Task: estimate the PBEsol result for HfGa5Al2B4 in P-3m1.
Answer: volume 13.4 Å³ per atom

Q: What does VASP (PBEsol with hybrid band edges) give for niobium-doped MoSe2 with a dopant concentration of 10^15.3 cm⁻³, annealed at 650 °C after growth at 675 °C, an anion share of 0.6 and a hydrogen partial pressure of 10^−0.5 bar?
A: The log10 of the holes per cm³ is 15.27, the acceptor level is 0.147 eV, the log10 of the solubility per cm³ is 20.66 and the supersaturation is -1.52 eV.

Task: estimate the r²SCAN+rVV10 result for Ba2IrNbO6 in Fm-3m (gap: HSE06, wavelength: 589, thickness: 500).
Answer: calculated Kane energy of the transition across the least direct gap 0.00 eV

Task: estimate the a Pourbaix diagram (r²SCAN, with tabulated energies of ions and oxides) result for CaAu in Pnma (pH: 7).
Answer: driving force to decompose in water at pH 7 and 1.23 V 3.01 eV per atom, share of its atoms other than O and H that dissolve or leave as gas at pH 7 and 1.23 V 50 % and volume of the solids with oxygen that it turns into at pH 7 and 1.23 V, over its own 0.0